{"compound": "Ag3VO4", "space_group": "Cmcm", "method": "DFT-HSE06", "calculated minimum direct band gap [eV]": 2.86, "crystallographic density Dx [g/cm3]": 5.67, "decomposition energy ΔEd (compound minus competing phases) [meV per atom]": 21}
{"compound": "YScH2Br4", "space_group": "P-6m2", "method": "DFT-HSE06", "calculated minimum direct band gap [eV]": 3.76, "bandgap calculated with spin–orbit coupling (SOC) [eV]": 3.71}
{"compound": "Cu3Te4Cl4", "space_group": "#70", "method": "DFT-HSE06", "calculated minimum direct band gap [eV]": 0.41}
{"compound": "AgC4N3", "space_group": "#46", "method": "DFT-HSE06", "calculated minimum direct band gap [eV]": 4.72}
{"compound": "C4H3BrN2", "space_group": "#14", "method": "DFT-HSE06", "calculated minimum direct band gap [eV]": 4.50, "bandgap calculated with spin–orbit coupling (SOC) [eV]": 4.50}
{"compound": "Sr2NiRuO6", "space_group": "#128", "method": "DFT-HSE06", "calculated minimum direct band gap [eV]": 0.59}
{"compound": "RhBO3", "space_group": "#167", "method": "GW (G₀W₀@r²SCAN)", "calculated minimum direct band gap [eV]": 2.83, "quasiparticle residue at the top of the valence band": 0.72, "renormalisation factor Z at the conduction-band minimum": 0.73, "bandgap calculated with spin–orbit coupling (SOC) [eV]": 2.78, "calculated minimum direct band gap with spin-orbit coupling [eV]": 2.78}
{"compound": "ilmenite-type NaNbO3", "space_group": "R-3", "method": "DFT-r2SCAN", "calculated minimum direct band gap [eV]": 4.57, "expt.": "NaNbO3 (Pbcm): smallest direct gap = 4.45 eV (295 K, spectroscopic ellipsometry)"}
{"compound": "Bi4CdSe7", "space_group": "#164", "method": "DFT-HSE06", "calculated minimum direct band gap [eV]": 0.89, "bandgap calculated with spin–orbit coupling (SOC) [eV]": 0.23, "calculated minimum direct band gap with spin-orbit coupling [eV]": 0.23}
{"compound": "Zn4TeSe2S", "space_group": "#121", "method": "DFT-r2SCAN", "calculated minimum direct band gap [eV]": 1.88, "bandgap calculated with spin–orbit coupling (SOC) [eV]": 1.76}
{"compound": "C14H8Cl2O2", "space_group": "#13", "method": "DFT-HSE06", "calculated minimum direct band gap [eV]": 3.53, "bandgap calculated with spin–orbit coupling (SOC) [eV]": 3.53}
{"compound": "MoO2(TeO3)", "space_group": "#9", "method": "DFT-HSE06", "calculated minimum direct band gap [eV]": 3.28, "bandgap calculated with spin–orbit coupling (SOC) [eV]": 3.22, "calculated minimum direct band gap with spin-orbit coupling [eV]": 3.28}
{"compound": "tetragonal NaBH4", "space_group": "#137", "method": "DFT-HSE06", "calculated minimum direct band gap [eV]": 7.67, "bandgap calculated with spin–orbit coupling (SOC) [eV]": 7.62}
{"compound": "CsAgIn2Te4", "space_group": "#152", "method": "DFT-HSE06", "calculated minimum direct band gap [eV]": 1.05, "bandgap calculated with spin–orbit coupling (SOC) [eV]": 0.82}
{"compound": "Zn3Ta2O8", "space_group": "#15", "method": "GW (G₀W₀@r²SCAN)", "calculated minimum direct band gap [eV]": 5.87, "quasiparticle residue at the top of the valence band": 0.77, "renormalisation factor Z at the conduction-band minimum": 0.83, "bandgap calculated with spin–orbit coupling (SOC) [eV]": 5.81, "calculated minimum direct band gap with spin-orbit coupling [eV]": 5.87, "expt.": "band gap = 4.5 eV (powder, UV-Vis diffuse reflectance)"}
{"compound": "Ba3Sr3As4P2", "space_group": "#189", "method": "DFT-HSE06", "calculated minimum direct band gap [eV]": 1.17, "bandgap calculated with spin–orbit coupling (SOC) [eV]": 0.66}
{"compound": "Sr2NH", "space_group": "#227", "method": "DFT-HSE06", "calculated minimum direct band gap [eV]": 2.51, "bandgap calculated with spin–orbit coupling (SOC) [eV]": 2.51}
{"compound": "C11H9CuN2O6P", "space_group": "P-1", "method": "DFT-HSE06", "calculated minimum direct band gap [eV]": 3.69}
{"compound": "MgInAlO4", "space_group": "P4122", "method": "DFT-HSE06", "calculated minimum direct band gap [eV]": 4.55, "bandgap calculated with spin–orbit coupling (SOC) [eV]": 4.55}
{"compound": "KTaWO6", "space_group": "#46", "method": "DFT-HSE06", "calculated minimum direct band gap [eV]": 4.98, "bandgap calculated with spin–orbit coupling (SOC) [eV]": 4.72, "calculated minimum direct band gap with spin-orbit coupling [eV]": 4.91}
{"compound": "Rb2Mg3NbF12", "space_group": "R-3m", "method": "DFT-r2SCAN", "calculated minimum direct band gap [eV]": 1.10}
{"compound": "ZnMnSe2", "space_group": "P3m1", "method": "DFT-r2SCAN", "calculated minimum direct band gap [eV]": 1.92}
{"compound": "AgAuI2", "space_group": "#9", "method": "DFT-r2SCAN", "calculated minimum direct band gap [eV]": 2.83, "bandgap calculated with spin–orbit coupling (SOC) [eV]": 2.04}
{"compound": "Tl2B2S5", "space_group": "Cmcm", "method": "DFT-HSE06", "calculated minimum direct band gap [eV]": 2.95, "bandgap calculated with spin–orbit coupling (SOC) [eV]": 2.63, "calculated minimum direct band gap with spin-orbit coupling [eV]": 2.78}